Computed values

Within DFT (r2SCAN), double perovskite Sr$_{2}$ZnTeO$_{6}$ in I4/m is found to have a mean atomic volume of 13 Å^3/atom. Within WC, Ta7Ni in I4/mmm is found to have a mean atomic volume of 17 Å^3/atom. Within DFT (r2SCAN), CaLa$_{14}$Y in P4/mmm is found to have a mean atomic volume of 38 Å^3/atom. Mg$_{2}$Ni in Fm$\bar{3}$m was studied in DFT (PBEsol), where its mean atomic volume equals 19 Å^3/atom. In experiments on Mg2Ni (P6222), the volume is 17.25 Å³/atom (diffraction).